Simulation summary

crystal & symmetry & case & functional & remark & result & experiment \\
\hline
Mo-Co compound MoCo$_3$ & I4/mmm & - & PBEsol+DMFT & - & electronic heat capacity coefficient 25.844 mJ/(mol K²) & - \\
Pb & Fm-3m & - & PBEsol & - & isotropically averaged linear thermal expansion coefficient (TEC) at 300 K 23.72 ppm/°C; Grüneisen parameter at 300 K 2.394; C$_p$ at 300 K 26.47 J/(mol K); entropy S at T = 298.15 K 62.13 J/(mol K) & linear thermal expansion coefficient = 29 10⁻⁶/K (typical value), Grüneisen parameter = 2.78 (at normal volume (V/V0 = 1)), heat capacity = 26.9 J/(mol K) (fcc, 293 K), standard entropy = 64.81 J/(mol K) (298.15 K) \\
MnAmOTe$_2$ & C2/m & - & r2SCAN & - & E above hull 55 meV/atom; cohesive energy 4.13 eV/atom; DOS at E$_F$ 0.71 per eV per atom; band-structure Sommerfeld coefficient γ$_{band}$ 8.30 mJ/(mol K²); crystallographic density D$_x$ 8.44 g/cm^3; formation energy per atom including spin-orbit coupling -1.563 eV/atom & - \\
indium gallium oxide In$_3$GaO$_6$ & Ia$\bar{3}$ & - & r2SCAN & - & C$_v$(50 K) 27 J/(mol K); C$_v$(100 K) 78 J/(mol K); C$_v$(200 K) 156 J/(mol K); C$_v$(298 K) 196 J/(mol K); C$_v$(600 K) 234 J/(mol K); C$_v$(1000 K) 243 J/(mol K) & - \\
V$_2$WSe$_2$S$_4$ & P3m1 & - & r²SCAN+rVV10 & - & E above hull 76 meV/atom; cohesive energy 4.89 eV/atom; DOS at E$_F$ 0.18 per eV per atom; band-structure Sommerfeld coefficient γ$_{band}$ 3.87 mJ/(mol K²); crystallographic density D$_x$ 5.48 g/cm^3; formation energy per atom including spin-orbit coupling -0.880 eV/atom & - \\
La2PdPt3Ge4 & P-4m2 & - & r2SCAN & - & E above hull 0.0 meV/atom; cohesive energy 5.47 eV/atom; DOS at E$_F$ 0.51 per eV per atom; band-structure Sommerfeld coefficient γ$_{band}$ 12.0 mJ/(mol K²); crystallographic density D$_x$ 10.76 g/cm^3; formation energy per atom including spin-orbit coupling -1.009 eV/atom & - \\
Cu$_2$BeGeSe$_4$ & I$\bar{4}$2m & - & r2SCAN & - & E above hull 36 meV/atom; cohesive energy 3.63 eV/atom; DOS at E$_F$ 0.017 per eV per atom; band-structure Sommerfeld coefficient γ$_{band}$ 0.32 mJ/(mol K²); crystallographic density D$_x$ 5.36 g/cm^3 & - \\
Sc-Ir-Co compound Sc$_2$IrCo & P4/mmm & P4/mmm order with 67% unlike pairs & PBEsol+DMFT & - & electronic heat capacity coefficient 5.904 mJ/(mol K²) & - \\
LaNi8P2 & C2/m & - & r2SCAN & - & E above hull 30 meV/atom; cohesive energy 4.85 eV/atom; DOS at E$_F$ 0.59 per eV per atom; band-structure Sommerfeld coefficient γ$_{band}$ 15.3 mJ/(mol K²); crystallographic density D$_x$ 8.10 g/cm^3 & - \\
RuTe2 & Pa-3 & - & LDA & - & lowest zone-center optical phonon frequency (negative if imaginary) 102.2 cm-1; isotropically averaged linear thermal expansion coefficient (TEC) at 300 K 6.647 ppm/°C; Grüneisen parameter at 300 K 1.511; C$_p$ at 300 K 71.31 J/(mol K); entropy S at T = 298.15 K 95.88 J/(mol K) & heat capacity = 72.42 J/(mol K) (powder, 298.15 K, adiabatic calorimetry), standard entropy = 94.95 J/(mol K) (powder, 298.15 K, adiabatic calorimetry) \\
vanadium rhenium phosphide VReP$_2$ & P$\bar{3}$m1 & - & PBEsol+DMFT & - & electronic heat capacity coefficient 6.044 mJ/(mol K²) & - \\
Pt-Ni-Cu-Al compound Pt$_2$NiCuAl$_2$ & R3m & - & PBEsol+DMFT & - & electronic heat capacity coefficient 10.584 mJ/(mol K²) & - \\
Mg-Ag-In compound Mg$_5$AgIn$_2$ & Imm2 & - & r2SCAN & - & E above hull 50 meV/atom; cohesive energy 2.13 eV/atom; DOS at E$_F$ 0.30 per eV per atom; band-structure Sommerfeld coefficient γ$_{band}$ 5.60 mJ/(mol K²); crystallographic density D$_x$ 4.46 g/cm^3 & - \\
HfSnSe4 & C2/m & - & r²SCAN+rVV10 & - & E above hull 60 meV/atom; cohesive energy 4.43 eV/atom; DOS at E$_F$ 0.12 per eV per atom; band-structure Sommerfeld coefficient γ$_{band}$ 1.68 mJ/(mol K²); crystallographic density D$_x$ 6.45 g/cm^3; formation energy per atom including spin-orbit coupling -0.933 eV/atom & - \\
B19 TiAu & Pmma & - & PBEsol+DMFT & - & electronic heat capacity coefficient 15.578 mJ/(mol K²) & - \\
Dy3FeGaS7 & P63 & - & r2SCAN & - & C$_v$(50 K) 78 J/(mol K); C$_v$(100 K) 168 J/(mol K); C$_v$(200 K) 248 J/(mol K); C$_v$(298 K) 275 J/(mol K); C$_v$(600 K) 293 J/(mol K); C$_v$(1000 K) 296 J/(mol K) & - \\
Ta-Nb-Cr compound Ta$_4$Nb$_3$Cr & P4/mmm & - & r2SCAN & - & E above hull 60 meV/atom; cohesive energy 6.77 eV/atom; DOS at E$_F$ 1.18 per eV per atom; band-structure Sommerfeld coefficient γ$_{band}$ 22.24 mJ/(mol K²); crystallographic density D$_x$ 12.68 g/cm^3; formation energy per atom including spin-orbit coupling 0.051 eV/atom & - \\
Lu-Fe-Sn compound LuFe$_6$Sn$_6$ & P6/mmm & - & r2SCAN & - & E above hull 59 meV/atom; cohesive energy 4.05 eV/atom; DOS at E$_F$ 0.42 per eV per atom; band-structure Sommerfeld coefficient γ$_{band}$ 12.7 mJ/(mol K²); crystallographic density D$_x$ 9.01 g/cm^3; formation energy per atom including spin-orbit coupling -0.056 eV/atom & - \\
yttrium iridium antimonide Y$_2$IrSb & Amm2 & - & r2SCAN & - & E above hull 111 meV/atom; cohesive energy 5.50 eV/atom; DOS at E$_F$ 0.34 per eV per atom; band-structure Sommerfeld coefficient γ$_{band}$ 3.16 mJ/(mol K²); crystallographic density D$_x$ 8.41 g/cm^3; formation energy per atom including spin-orbit coupling -1.005 eV/atom & - \\
V-Rh-Ir compound VRhIr$_4$ & Cmmm & - & r2SCAN & - & E above hull 48 meV/atom; cohesive energy 6.77 eV/atom; DOS at E$_F$ 0.65 per eV per atom; band-structure Sommerfeld coefficient γ$_{band}$ 9.18 mJ/(mol K²); crystallographic density D$_x$ 18.41 g/cm^3; formation energy per atom including spin-orbit coupling -0.335 eV/atom & - \\
cesium copper americium sulfide CsCuAm$_2$S$_4$ & Cmcm & - & r²SCAN+rVV10 & - & E above hull 0.0 meV/atom; cohesive energy 4.49 eV/atom; DOS at E$_F$ 0.61 per eV per atom; band-structure Sommerfeld coefficient γ$_{band}$ 11.44 mJ/(mol K²); crystallographic density D$_x$ 6.78 g/cm^3; formation energy per atom including spin-orbit coupling -1.704 eV/atom & - \\
Zr-Ni-Cu compound ZrNi$_2$Cu$_3$ & P6/mmm & - & PBEsol+DMFT & - & electronic heat capacity coefficient 8.538 mJ/(mol K²) & - \\
amorphous Si68H20N12 at 2.341 g/cm³ & - & - & r²SCAN+rVV10 & a learned potential made the glass & phonon entropy S$_{ph}$ (T = 300 K) 1.88 k_B per atom; E$_{ZPE}$ 101 meV/atom & - \\
Ta$_4$C$_2$PS & P$\bar{6}$m2 & - & r2SCAN & - & E above hull 89 meV/atom; cohesive energy 7.49 eV/atom; DOS at E$_F$ 0.32 per eV per atom; band-structure Sommerfeld coefficient γ$_{band}$ 5.92 mJ/(mol K²); crystallographic density D$_x$ 12.41 g/cm^3; formation energy per atom including spin-orbit coupling -0.812 eV/atom & - \\